- BPO4 (high-cristobalite type, I-4, Z = 2, X-ray diffraction): volume of the conventional unit cell (measured) 124.6 Å³, or 10.38 Å³ per atom
- Co9S8 (Fm-3m, Z = 4, diffraction): volume of the conventional unit cell (measured) 978.3 Å³, or 14.39 Å³ per atom
- CaCl2(H2O)6 (J1_3 type, P321, Z = 1): volume of the conventional unit cell (measured) 210.8 Å³, or 10.04 Å³ per atom
- BaS (cubic, Fm-3m, 8 atoms per cell, 298 K): volume of the conventional unit cell (measured) 260.6 Å³, or 32.58 Å³ per atom